Calculated properties

r²SCAN+rVV10 gives Ti4IrNi3 (R-3m) (-1.6% biaxial strain in the (0001) plane) an average volume per atom of 13.5 Å³ per atom.
r²SCAN with spin–orbit coupling predicts that Al1 As1 V6 (Pm$\bar{3}$, #200) has a V orbital magnetic moment (spin quantization axis along a) of -0.004 Bohr magnetons.
r²SCAN+rVV10 predicts that C$_{6}$H$_{12}$O (Pc, #7) has an average volume per atom of 7.4 Å³ per atom. In the lab, it shows a volume of 7.78 Å³/atom (2 K, diffraction).
r²SCAN predicts that Al1 Cu5 Y12 (Immm, #71) has a ⟨q$_{Bader}$⟩(Y) of 1.06 e, a ⟨q$_{Bader}$⟩(Cu) of -2.03 e and a ⟨q$_{Bader}$⟩(Al) of -2.58 e.
RPBE predicts that Co1 Ga3 (P4$_{2}$/mnm, #136) has a net spin moment of 0.00 μB per atom.
r²SCAN+rVV10 predicts that C$_{8}$H$_{5}$FeNO$_{2}$S (P2$_{1}$/m, #11) has a ⟨q$_{Bader}$⟩(N) of -1.44 e, a ⟨q$_{Bader}$⟩(H) of 0.13 e, a ⟨q$_{Bader}$⟩(Fe) of 1.03 e, a ⟨q$_{Bader}$⟩(C) of 0.24 e, a ⟨q$_{Bader}$⟩(O) of -1.19 e and a ⟨q$_{Bader}$⟩(S) of 0.19 e.
r²SCAN gives Al3 Ge2 Y3 Zn1 (P$\bar{6}$2m, #189) a Ge 4s PDOS per atom integrated over occupied states of 1.3, an occupied Ge 4s band centre relative to E$_{F}$ of -9.03 eV, a Ge 4p PDOS per atom integrated over occupied states of 3.0 and an occupied Ge 4p band centre relative to E$_{F}$ of -2.97 eV.
r²SCAN gives Cu4ZrS4 (I-42m) an average volume per atom of 18.3 Å³ per atom.
DD-r²SCANH with spin-orbit coupling gives Ba1 Ce1 N2 (P6$_{3}$/mmc, #194) a DD-r²SCANH E$_{g}$(min. direct) − E$_{g}$(fundamental) of 0.16 eV.
B3LYP gives MgGa2S4 (C2/c) a formation enthalpy of -1.09 eV atom⁻¹.
GW (G0W0@HSE06) predicts that BaCu2Se2 (Pnma) (-1.2% biaxial strain in the (001) plane) has a calculated energy gap of 1.63 eV. When BaCu2Se2 (Pnma) is measured, the optical gap is 1.8 eV (roughly, at room temperature, by optical transmission and diffuse reflectance, on a polycrystal).
r²SCAN predicts that Al20 Cr2 Ho1 (Fd$\bar{3}$m, #227) (remark: 4f levels left out) has a calculated energy gap of 0.00 eV.
r²SCAN+rVV10 predicts that K1 Mg1 Sb1 Te3 (P2$_{1}$/m, #11) has an average volume per atom of 35.6 Å³ per atom.
HSE predicts that a random solid solution of Ba$_{3}$V$_{1.5}$As$_{0.5}$O$_{8}$ (R$\bar{3}$m, #166) has a separation between the VBM and the conduction-band edge close to wave vector (0.42, 0, 0.93) of 5.52 eV and an energy gap to the conduction band edge at the Γ point of 5.70 eV.
r²SCAN predicts that BaSn3O4 (P-62c) has a shear modulus G of 22.8 GPa, a modulus of elasticity in tension of 57.5 GPa, a Poisson coefficient of 0.26, a crystallographic density D$_{x}$ of 5.93 g/cc, a bulk modulus (K) of 38.1 GPa and a universal anisotropy of 2.4.
r²SCAN+rVV10 predicts that Au2 Bi2 Cs1 (103) (I4/mmm, #139) has a work function of 3.59 eV.
r²SCAN gives Ag2 F6 Pd1 (P$\bar{3}$1m, #162) an energy separation ΔE to the next valence band of 0.00 eV.
optB86b-vdW gives At1 Cl2 I1 (P$\bar{1}$, #2) a calculated energy gap of 0.88 eV.
r²SCAN+rVV10 with HSE06 band edges predicts that P3221 SiO2(10-10) on C2/c BiVO4(010) has a valence-band edge of SiO$_{2}$ above that of BiVO$_{4}$ of -1.48 eV and a conduction-band edge of SiO$_{2}$ above that of BiVO$_{4}$ of 3.24 eV.
r²SCAN predicts that Au1 Ca2 Rh1 (P4/mmm, #123) has a Ca 3d contribution to N(E$_{F}$) in states per eV per Ca atom of 0.18, a Rh 4d contribution to N(E$_{F}$) in states per eV per Rh atom of 0.21 and an Au 5d contribution to N(E$_{F}$) in states per eV per Au atom of 0.020.
r²SCAN predicts that Fe5 Pt4 (I4/mmm, #139) has a worst-axis ρ$_{0λ}$ of 14.6 ×10⁻¹⁶ Ω m² and a transport spin polarisation of 70 %.
r²SCAN gives F4 In1 K3 (Pmn2$_{1}$, #31) an energy above hull (E$_{hull}$) of 71 meV/atom, a cohesive energy E$_{c}$ of 3.70 eV atom⁻¹ and a crystallographic density D$_{x}$ of 3.28 g/cc.
r²SCAN+rVV10 gives Bi2 N1 O1 Sr6 (Fm$\bar{3}$m, #225) an optical absorption per unit volume of a small spherical particle in water between 400 and 700 nm of 5.3 μm²/μm³ and an optical absorption per unit volume of a small spherical particle in water between 700 and 1350 nm of 15 μm²/μm³.
HSE06 with spin–orbit coupling predicts that free holes in Ba1 Ca1 N3 Ta1 (Cmcm, #63) has a Seebeck coefficient (1e+18 cm⁻³ doping, 300 K) of 634 μV/K, a Seebeck coefficient (1e+19 cm⁻³ doping, 300 K) of 437 μV/K, a Seebeck coefficient (1e+20 cm⁻³ doping, 300 K) of 252 μV/K and a Seebeck coefficient (1e+21 cm⁻³ doping, 300 K) of 105 μV/K.
r²SCAN gives MgVN2 (P2/c) an average volume per atom of 9.4 Å³ per atom.
DD-RSH-CAM predicts that interstitial Sn in O20 Sn9 Ti1 (C2/m, #12) (remark: further charges may be stable) has a (4+/3+) transition level above the valence band of 3.08 eV and a (4+/3+) transition level below the conduction band of 1.39 eV.
r²SCAN predicts that Ga(SO4)F (P-1) has an average volume per atom of 11.4 Å³ per atom.
revTPSS predicts that Bi1 Cu1 Sr1 (P$\bar{6}$m2, #187) has a density of states within about 0.2 eV of the Fermi energy of 0.297 states/eV per atom and an avg. Fermi velocity v$_{F}$ of 3.965 10⁵ m/s.
r²SCAN gives Au1 Ca2 N1 Zn1 (P2$_{1}$/m, #11) an Au 5d PDOS per atom integrated over occupied states of 9.8, an occupied Au 5d band centre relative to E$_{F}$ of -4.67 eV, a Zn 3d PDOS per atom integrated over occupied states of 10, an occupied Zn 3d band centre relative to E$_{F}$ of -7.47 eV, a N 2p PDOS per atom integrated over occupied states of 4.9 and an occupied N 2p band centre relative to E$_{F}$ of -2.46 eV.
r²SCAN predicts that Gd1 H2 O2 Y1 (I$\bar{4}$2d, #122) has a net spin moment of 0.00 μB per atom.
r²SCAN gives MgSi (P21/m) a r2SCAN electron-phonon resistivity at 300 K in the lowest-resistivity direction, including any SOC correction of 29.87 uOhm cm.
r²SCAN predicts that lanthanum oxyselenide (P6$_{3}$/mmc, #194) (absolute temperature 600 K) has a lattice contribution to the thermal conductivity parallel to a of 4.7 W/mK, a lattice thermal conductivity along [010] of 4.7 W/mK and a κ$_{L}$ along c of 3.3 W/mK.